First-principles data

crystal  space group  case  method  remark  result  experiment
FeSbS  P2$_{1}$/c  $\mathrm{V_{S}}$  r2SCAN with HSE06 band edges  -  ZPL of the conduction-band-to-defect transition (initial charge state +1) 0.68 eV; Franck-Condon shift d$_{FC}$ for capture of an electron by a center of charge +1 0.20 eV; avg. phonon energy (e⁻ capture at q = +1) 32 meV; lower bound on the electron–phonon coupling strength (Huang–Rhys S) for electron capture at defect charge +1 6.4; classical energy barrier to non-radiative electron capture by the defect in charge state +1 0.29 eV; photoluminescence peak energy for radiative recombination of a conduction-band electron with the defect in charge state +1 0.48 eV  -
ZnGe(PO$_{4}$)$_{2}$  C2/m  temp. 300 K  r2SCAN  -  third- to second-order force ratio F$_{3}$/F$_{2}$ in percent at classical thermal displacements 12; percentage contribution of tunneling to thermal conductivity 10  -
amorphous La2O3  -  interstitial Co, mean over sites  HSE06  this method failed its lab check; a learned potential made the glass  (+3/+2) defect level above the top of the valence band 1.44 eV; (+3/+2) defect level below the bottom of the conduction band 3.33 eV; (+2/+1) defect level above the top of the valence band 3.21 eV; (+2/+1) defect level below the bottom of the conduction band 1.56 eV  -
Y$_{3}$AgCuAuTe$_{6}$  P3  temperature: 900, bands: hse06, carriers: holes, doping: 19  AMSET without the carriers' screening of phonons (r2SCAN's bands fitted to HSE06's, with spin-orbit coupling)  -  S (AMSET, p = 10¹⁹ cm⁻³, T = 900 K) 391 μV/K; p-type PF_max (AMSET, 900 K) 14.1 μW/(cm K²); p-type PF_max (AMSET, best axis, 900 K) 14.3 μW/(cm K²); ratio of the maximum p-type power factor along the best axis to the worst-axis power factor at the same carrier concentration (AMSET, 900 K) 1.1; maximum p-type thermoelectric figure of merit at 900 K (assumed κ$_{L}$) 0.76  -
Sc$_{3}$GaO$_{4}$  P$\bar{3}$m1  -  r2SCAN  -  volumetric mass density 3.73 g/cm3; decomposition energy ΔE$_{d}$ (compound minus competing phases) 346 meV per atom; cohesive energy (E$_{coh}$) 6.24 eV per atom; D(E$_{F}$) 0.19 per eV per atom  -
Nd2SnS5  Pbam  at 300 K  r2SCAN  -  ω at 50% κ$_{ph}$ accumulation 62 cm^-1; ω at 90% κ$_{ph}$ accumulation 140 cm^-1  -
EuNi$_{3}$  R$\bar{3}$m  -  SevenNet-0 (machine-learned potential)  -  ΔE$_{f}$ -0.1 eV per atom  -
B$_{8}$O  Pm  -  r2SCAN  -  convex hull distance ΔE$_{hull}$ 20 meV per atom; cohesive energy (E$_{coh}$) 6.38 eV per atom; volumetric mass density 2.57 g/cm3  -
BaSb  P$\bar{6}$m2  -  r2SCAN  -  ΔE$_{f}$ -1.2 eV per atom  -
Hg$_{6}$SSe$_{2}$Te$_{3}$  P3m1  -  Stillinger-Weber (force field)  without LO-TO splitting  maximum zone-center phonon frequency (no LO-TO splitting) 322 cm^-1  -
Sr$_{3}$Cu$_{2}$Al$_{7}$  R$\bar{3}$m  -  r2SCAN  -  Bader volume averaged over Sr sites 19.1 Å³; Bader volume averaged over Cu sites 22.6 Å³; Bader volume averaged over Al sites 20.9 Å³  -
RbLiBaF$_{4}$  Cmcm  -  r2SCAN  -  energy spacing of the two uppermost valence bands 0.00 eV  -
Ti3Cu  Fm-3m  -  HSE12s  -  calculated bandgap energy 0.0 eV  -
chalcopyrite ZnSiAs2  I-42d  interstitial As, in the growth that favours it most  r2SCAN with HSE06 band edges  -  formation energy at the VBM for charge state +3 3.17 eV; formation energy at the VBM for charge state +2 2.87 eV; formation energy at the VBM for charge state +1 2.72 eV; formation energy at the VBM for charge state 0 3.49 eV; formation energy at the VBM for charge state -1 4.55 eV; formation energy at the VBM for charge state -2 7.02 eV  -
La$_{6}$Co$_{2}$Rh  P$\bar{3}$1m  -  r2SCAN+rVV10  metallic, and in good metals electrons carry most of the heat  B/G 3.23; longitudinal wave speed c$_{L}$ 2.17 km/s; shear-wave speed c$_{s}$ 1.01 km/s; average sound speed v$_{avg}$ 1.14 km/s; T$_{Debye}$ 108 K; κ$_{min}$ 0.24 W/(m K)  -
KTiPSe$_{5}$  C2/m  -  r2SCAN+rVV10  -  bulk modulus K 19 GPa  -
Sr$_{2}$Au$_{2}$Al$_{3}$  C2/m  -  r2SCAN  -  modulus of rigidity 32.7 GPa; Young's modulus 83.5 GPa; lateral contraction ratio ν 0.28; volumetric mass density 6.60 g/cm3; bulk modulus (K) 61.2 GPa; elastic anisotropy index Aᵁ 0.36  -
MgHfZrIn  P4/nmm  -  r2SCAN  -  EFG V$_{zz}$ (In) 13.2 ×10²¹ V/m²; In-site field-gradient asymmetry parameter 0.00; abs(C$_{Q}$) for In 246 MHz; highest pure quadrupole resonance frequency of indium 41.0 MHz  -
TiMoWAl  P4mm  -  rSCAN  -  ΔE$_{f}$ -0.2 eV per atom  -
Y6GeS4  Cmcm  -  r2SCAN  -  interband contribution to ε$_{2}$ at 3 eV 5.4; interband contribution to ε$_{2}$ at 5 eV 4.5  -
(120)-oriented HfMoCo$_{2}$Si$_{2}$ surface  Pmn2$_{1}$  -  r2SCAN  -  r²SCAN adsorption energy E$_{ads}$ of molecularly adsorbed N$_{2}$ -1.09 eV  -
La$_{2}$IrGa$_{2}$  C2/m  Ir-193 Moessbauer spectrometry  r2SCAN  -  Ir isomer shift relative to Ir metal 1.59 mm/s  -
Na$_{2}$BeSiO$_{4}$  P2$_{1}$/c  $\mathrm{V_{Na}}$, on the 4e position, fractional coordinates 0.26, 0.68, 0.14  r2SCAN with HSE06 band edges  further charges may be stable  photoluminescence linewidth at 300 K for recombination of a conduction-band electron with the defect in charge state 0 0.84 eV  -
monolayer PtS$_{2}$ contacted by RuAl(110)  -  -  r2SCAN+rVV10  the sheet didn't stay whole  energy per unit area to separate the interface into unrelaxed slabs 2.07 J/m²; interface distance d 2.22 angstrom; work function Φ of the contact 4.86 eV; vacuum-level shift ΔE$_{vac}$ upon sheet adsorption 0.453 eV  -
NbAsP  C2/m  -  SevenNet-0 (machine-learned potential)  without LO-TO splitting  maximum zone-center phonon frequency (no LO-TO splitting) 286 cm^-1  -
trihafnium tetranitride (Hf$_{3}$N$_{4}$)  C2/m  -2.25% biaxial strain parallel to (001)  PET-OMat-S (machine-learned potential)  -  average volume per atom 13 Å³ per atom  unstrained Hf3N4 (I-43d): volume 10.75 Å³/atom (diffraction)
C$_{14}$H$_{13}$N$_{3}$O$_{3}$S  P2$_{1}$  -  HSE06  -  calculated bandgap energy 4.4 eV  -
Mg$_{2}$CdSeS$_{2}$  Cmc2$_{1}$  $\mathrm{N_{Se}}$  HSE06  -  (0/-1) defect level above the top of the valence band 1.00 eV; (0/-1) defect level below the bottom of the conduction band 2.44 eV  -
Cu$_{2}$CdSnTeSe$_{3}$  Cm  -  r2SCAN+rVV10  -  average volume per atom 26 Å³ per atom  -
YCu$_{2}$Si  I4/mmm  -  r2SCAN  -  volumetric mass density 5.84 g/cm3; decomposition energy ΔE$_{d}$ (compound minus competing phases) 249 meV per atom; cohesive energy (E$_{coh}$) 4.45 eV per atom; D(E$_{F}$) 0.54 per eV per atom  -
Ba2Sr2Bi2Se  I4/mmm  -  r2SCAN+rVV10 shifted to the HSE06 gap  -  n(0) 3.11; clamped-ion dielectric permittivity ε(∞) 9.67; optical constant n at 589 nm 3.63; static electronic birefringence 0.176; Δn(589 nm) 0.245; direct-transition absorption onset at α = 1 × 10⁴ cm⁻¹ 1.02 eV  -
Fe$_{3}$Ni  Pm$\bar{3}$n  double counting: fixed, bands: pbesol, kelvin: 600  PBEsol+DMFT at 600 K with a fixed double counting  -  percentage of magnetic-ion-derived states at the poorer edge of the DMFT gap E$_{g}$, reported as 0 if E$_{g}$ is zero or set by a wide band 0.00 %; mean persistent Fe moment (DMFT) 1.97 Bohr magnetons  -